DFT results

BLYP gives α-BiB3O6 (space group C2) (remark: it relaxed far from the starting structure) a heat of formation of -2.24 eV per atom. HSE06 predicts that monoclinic Ba2Na2Te2Se (space group C2/m) has a heat of formation of -1.59 eV per atom. PBEsol gives Rb2PdCl2FBr (space group Amm2) a heat of formation of -1.58 eV per atom. r2SCAN0 gives BeBr2 (space group Ibam) a heat of formation of -1.23 eV per atom. Measurements on it find a formation enthalpy of -356 kJ/mol (298 K). r2SCAN predicts that monoclinic PbLu2F8 (space group C2/m) has a heat of formation of -3.90 eV per atom. r2SCAN predicts that La6AuIn (space group I4/mmm) has a heat of formation of -0.34 eV per atom. r2SCAN gives orthorhombic Ag7AuF12 (space group Immm) a heat of formation of -1.20 eV per atom. HSE06 gives rhombohedral MgGa2SiO6 (space group R3) (remark: doubtful: it includes the strain energy of another functional's geometry) a heat of formation of -2.39 eV per atom. PET-OMATPES (a learned potential that was trained on r2SCAN), at its own relaxed structure and not DFT's predicts that hexagonal Lu5Ge3 (space group P63/mcm) has a heat of formation of -0.90 eV per atom. Experimentally, Lu5Ge3 (P63/mcm) has a formation enthalpy of -745 kJ/mol (at 298 K). LDA gives orthorhombic AgHgSc2Au4Si4 (space group Imm2) (remark: doubtful: it includes the strain energy of another functional's geometry) a heat of formation of -0.38 eV per atom. r2SCAN gives SrNiAgSi (space group R3m) a heat of formation of -0.29 eV per atom. r2SCAN predicts that tetragonal Pt4Ag5 (space group I4/mmm) has a heat of formation of 0.02 eV per atom. optPBE-vdW predicts that tetragonal Co11NiZn4C2 (space group I4mm) (remark: doubtful: it includes the strain energy of another functional's geometry) has a heat of formation of 0.03 eV per atom. r2SCAN predicts that hexagonal Ba2Sn3O8 (space group P63mc) has a heat of formation of -2.16 eV per atom. vdW-DF3-opt2 predicts that trigonal HfZn2 (space group P-3m1) has a heat of formation of -0.15 eV per atom. r2SCAN+U predicts that Bi2MnTiO6 (space group Pm) has a heat of formation of -2.08 eV per atom.